{"compound": "Ca₂MgMn₂P₂O₂", "space_group": "I4/mmm", "method": "r²SCAN", "calculated density [g/cm^3]": 3.70, "crystal binding energy relative to isolated atoms [eV/atom]": 4.64}
{"compound": "LiCu₃Tc₂O₆", "space_group": "P1̄", "method": "r2SCAN+rVV10", "E_f [eV/atom]": -1.3}
{"compound": "Rb₂K₂AuSb", "space_group": "P6̄m2", "method": "r2SCAN+rVV10", "K0 [GPa]": 15}
{"compound": "ScAlCO", "space_group": "P3̄m1", "method": "r²SCAN", "net magnetization [μB per atom]": 0.0}
{"compound": "RbSnS4", "space_group": "P21/c", "method": "r2SCAN+rVV10", "average volume per atom [Å3/atom]": 28}
{"compound": "vanadium diselenide (VSe₂)", "space_group": "P3̄m1", "system": "nanosheet, 1 layer", "expt.": "VSe2 (P-3m1): work function 5 eV (film, 1 layer, 300 K, synchrotron photoemission)", "method": "LDA", "vacuum work function [eV]": 5.3}
{"compound": "NdW₆Si₂", "space_group": "I4/mmm", "method": "r²SCAN", "calculated density [g/cm^3]": 13.52, "energy relative to competing phases [meV atom⁻¹]": 231, "density of states at the Fermi level [per eV per atom]": 0.56}
{"compound": "Zn₂Al₂O₅", "space_group": "P2₁", "method": "r²SCAN", "average volume per atom [Å3/atom]": 12}
{"compound": "SrSiOS₂", "space_group": "Cm", "method": "r²SCAN", "E_f [eV/atom]": -2.1}
{"compound": "AlNbCO", "space_group": "P3m1", "method": "AM05", "average volume per atom [Å3/atom]": 12}
{"compound": "Ge₂Sb₂S₅", "system": "nanosheet, two layers, parallel, S over Sb", "method": "r2SCAN+rVV10", "interlayer binding energy of the bilayer [J/m^2]": 0.285}
{"compound": "silver aluminum sulfide (AgAlS₂)", "space_group": "Pmn2₁", "expt.": "AgAlS2 (I-42d): band gap 3.13 eV (single crystal, room-temperature gap); AgAlS2 (chalcopyrite, I-42d): density 3.94 g/cm³", "method": "HSE06", "calculated smallest direct band-gap energy Eg,dir [eV]": 1.44, "calculated density [g/cm^3]": 3.79, "energy relative to competing phases [meV atom⁻¹]": 167}
{"compound": "Ta Σ3(112) grain boundary with two C atoms", "method": "PBE", "GB energy [J/m^2]": -0.421, "ΔE_seg [eV per solute]": -0.562, "embrittling potency [eV per solute]": -0.526, "E_seg (weakest-bound solute) [eV]": -0.692}
{"compound": "W₂MoS₅Se", "space_group": "Cm", "system": "nanosheet, 1 layer", "method": "PET-OMat-S+D3(BJ) (machine-learned potential)", "cleaving energy [J/m^2]": 0.5}
{"compound": "ordered Ga₁.₅Al₀.₅O₃", "space_group": "Cm", "expt.": "Ga1.5Al0.5O3 (alloy, monoclinic beta, C2/m): band gap 5.15 eV (film, XPS energy loss onset)", "method": "r2SCANh", "calculated smallest direct band-gap energy Eg,dir [eV]": 4.52, "calculated density [g/cm^3]": 5.47, "energy relative to competing phases [meV atom⁻¹]": 5}
{"compound": "ordered Zr₀.₅Ti₀.₅F₃", "space_group": "Fm3̄m", "expt.": "volume 17.29 Å³/atom (diffraction)", "method": "r2SCAN+U", "average volume per atom [Å3/atom]": 18}
{"compound": "Fe2NiIr", "space_group": "I4/mmm", "method": "r²SCAN", "average volume per atom [Å3/atom]": 12}
{"compound": "Li₇Mn₄N₈", "space_group": "P3m1", "system": "double counting: following, kelvin: 600", "method": "PBEsol+DMFT at 600 K", "magnetic-ion contribution to the states at the poorer edge of the DMFT gap (0 if there is no gap or a wide band sets it) [%]": 0.0}
{"compound": "InP", "system": "(110) film, about 8 Å thick", "method": "PBE", "cell parameter a [Å]": 4.214, "b [Å]": 5.959, "average nearest-neighbor distance ⟨dNN⟩ [Å]": 2.554, "distance between the outermost atomic planes [Å]": 6.804}
{"compound": "Pd₂AgCd", "space_group": "Fm3̄m", "method": "r²SCAN", "average volume per atom [Å3/atom]": 16}
{"compound": "AgSn₂As₂", "space_group": "R3̄m", "method": "PBEsol", "D(E) averaged from about 0.2 eV below to about 0.2 eV above EF [states/eV per atom]": 0.373}
{"compound": "LiNCO", "space_group": "R3m", "method": "TASK", "calculated minimum vertical band gap [eV]": 7.483}
{"compound": "Ca₄FeO₅", "space_group": "R3̄m", "method": "r2SCAN+U", "calculated density [g/cm^3]": 3.80, "energy relative to competing phases [meV atom⁻¹]": 27}
{"compound": "Ca₂Mg₂Cd", "space_group": "I4/mmm", "method": "r2SCAN, from the optical spectrum", "Drude plasma energy ħω_p [eV]": 5.58}
{"compound": "ordered AgTe₀.₅S₀.₅", "space_group": "Pca2₁", "method": "PBE", "E_f [eV/atom]": 0.0}
{"compound": "fluorite-type lanthanum dihydride", "method": "r²SCAN", "remark": "without LO-TO splitting", "highest optical phonon frequency at Γ [cm-1]": 962}
{"compound": "CaMgNiAl₂Si", "space_group": "Cmcm", "method": "r²SCAN", "E_f [eV/atom]": -0.4}
{"compound": "TiSiC₂", "space_group": "P4̄m2", "method": "PBEsol", "cell parameter a [Å]": 3.176, "unit-cell parameter c [Å]": 4.606, "calculated density [g/cm^3]": 3.572, "average nearest-neighbor distance ⟨dNN⟩ [Å]": 1.936, "shortest Si–X distance (X in the first shell) [Å]": 1.909, "longest Si–neighbour distance in the first coordination sphere [Å]": 1.909}
{"compound": "BaInI3", "space_group": "R3c", "method": "HSE06", "calculated band gap Eg [eV]": 3.3}
{"compound": "WSe2, doped with 10^19.9 cm⁻³ Ta, grown at 1100 °C with anion share 0.6", "method": "VASP (PBEsol with hybrid band edges)", "log10 p (cm^-3)": 18.96, "log10 of the solid solubility limit in atoms/cm³": 20.84, "supersaturation (μ − μ_sat) [eV]": -0.662}
{"compound": "Rb₂V₄O₁₁", "space_group": "P2", "method": "r²SCAN", "E_f [eV/atom]": -2.5}
{"compound": "ordered W₀.₂₅Mo₀.₇₅Se₀.₅Te₁.₅", "space_group": "Pm", "system": "nanosheet, 1 layer", "method": "PBE+D3(BJ)", "cleaving energy [J/m^2]": 0.6}